{"formula": "monoclinic GaCoTeO6", "sg": "C2/c", "xc": "HSE06 hybrid DFT", "calculated VBM–CBM gap [eV]": 2.32}
{"formula": "tetragonal AlZn2AgS4", "sg": "I-42m", "case": "p-type transport", "xc": "HSE06 with spin–orbit coupling", "maximum power factor divided by relaxation time at 300 K [×10¹⁰ W/(m K² s)]": 27, "maximum power factor divided by relaxation time at 600 K [×10¹⁰ W/(m K² s)]": 46, "maximum power factor divided by relaxation time at 900 K [×10¹⁰ W/(m K² s)]": 55}
{"formula": "hexagonal Ta5N6", "sg": "P63/mcm", "case": "Zr in dilute solid solution", "xc": "r2SCAN meta-GGA", "enthalpy of solution of Zr [eV]": -3.45, "heat of solution of zirconium at its solubility limit [eV]": -0.56, "change in crystal volume on incorporating a single zirconium impurity [Å3]": 2.9}
{"formula": "tetragonal AgNb8", "sg": "I4/mmm", "case": "+0.5% isotropic strain within the (001) plane", "xc": "r2SCAN meta-GGA", "volume per atom [Å3/atom]": 18.1}
{"formula": "zinc-blende GaAs", "sg": "F-43m", "case": "Cu on Ga's site next to Te on As's site", "xc": "HSE06 hybrid DFT", "total magnetization for charge state q = 0 [Bohr magnetons]": 1, "total magnetization for charge state q = -1 [Bohr magnetons]": 0}
{"formula": "tetragonal Co3Mn", "sg": "P4/mmm", "xc": "r2SCAN meta-GGA", "volume per atom [Å3/atom]": 11.5}
{"formula": "a-GeS (atomic ratio Ge:S = 22:78)", "xc": "r²SCAN+rVV10", "remark": "a learned potential made the glass; this method failed its lab check; its conductivities tend to be low", "Allen-Feldman thermal conductivity at 100 K [W/(m·K)]": 0.135, "Allen-Feldman thermal conductivity at 150 K [W/(m·K)]": 0.151, "Allen-Feldman thermal conductivity at 200 K [W/(m·K)]": 0.159, "Allen-Feldman thermal conductivity at 250 K [W/(m·K)]": 0.164, "Allen-Feldman thermal conductivity at 400 K [W/(m·K)]": 0.170, "Allen-Feldman thermal conductivity at 500 K [W/(m·K)]": 0.171}
{"formula": "monoclinic Zr5N6", "sg": "C2/m", "case": "N–Zr antisite pair, charge: 0", "xc": "r2SCAN meta-GGA", "remark": "ends as another defect, in which an exchanged atom lies far from the site that it was given", "ΔE for site exchange of a nearby atom pair [eV]": 5.62}
{"formula": "rhombohedral U3CeRb2O12", "sg": "R-3m", "xc": "r2SCAN meta-GGA", "volume per atom [Å3/atom]": 19.7}
{"formula": "tetragonal CrMnCoO4", "sg": "P4122", "xc": "r²SCAN+U", "rms displacement of Co along c at 298 K [angstrom]": 0.070, "root mean square atomic displacement (Co, ⊥ c, 298 K) [angstrom]": 0.069, "rms displacement of Mn along c at 298 K [angstrom]": 0.065, "root mean square atomic displacement (Mn, ⊥ c, 298 K) [angstrom]": 0.059, "rms displacement of Cr along c at 298 K [angstrom]": 0.059, "root mean square atomic displacement (Cr, ⊥ c, 298 K) [angstrom]": 0.058}
{"formula": "orthorhombic SnAg2Te2Se", "sg": "Cmc21", "xc": "r²SCAN+rVV10", "shear modulus G [GPa]": 11.6, "Young's modulus of elasticity [GPa]": 32.0, "lateral contraction ratio ν": 0.38, "density ρ [g/cm^3]": 5.97, "bulk modulus under hydrostatic loading [GPa]": 45.2, "universal anisotropy index A^U": 0.34}
{"formula": "tetragonal Sn2Ru", "sg": "I4/mcm", "case": "-0.8% isotropic strain within the (100) plane", "experiment": "unstrained Sn2Ru (I4/mcm): a = 6.389, c = 5.693 Å (diffraction)", "xc": "r2SCAN meta-GGA", "lattice constant c [angstrom]": 5.721, "density ρ [g/cm^3]": 9.673, "avg. NN distance r_NN [angstrom]": 2.777, "minimum distance from Sn to its nearest neighbors [angstrom]": 2.777, "maximum first-shell bond length around tin [angstrom]": 3.548, "strain along the (100) plane normal [%]": 0.594}
{"formula": "monoclinic Ru2KRbS4", "sg": "C2", "xc": "r²SCAN+rVV10", "electric field gradient V_zz at Rb [×10²¹ V/m²]": -1.76, "EFG asymmetry parameter η at the Rb site": 0.53, "absolute value of the nuclear quadrupole coupling constant of rubidium [MHz]": 5.67, "max. NQR freq. (Rb) [MHz]": 2.96, "electric field gradient V_zz at K [×10²¹ V/m²]": -0.68, "EFG asymmetry parameter η at the K site": 0.19}
{"formula": "rhombohedral Ca2P2Se6", "sg": "R-3", "case": "at a temperature of 600 K", "xc": "r²SCAN+rVV10", "frequency at which the normalised accumulated lattice thermal conductivity for 100 nm crystallites reaches 50% [cm-1]": 43, "frequency at which the normalised accumulated lattice thermal conductivity for 100 nm crystallites reaches 90% [cm-1]": 107}
{"formula": "La11Ag9Au4", "sg": "Cmmm", "xc": "r2SCAN meta-GGA", "resistivity × MFP, worst axis [×10⁻¹⁶ Ω m²]": 29.2}
{"formula": "Ga2B2N2SbAs", "sg": "Cm", "xc": "HISS", "density of electronic states g(E) within roughly 0.4 eV on either side of the Fermi level [states/eV per atom]": 0.028, "ΔH_mix relative to GaBNSb (P3m1) and GaBNAs (P3m1) [meV atom⁻¹]": 22.13}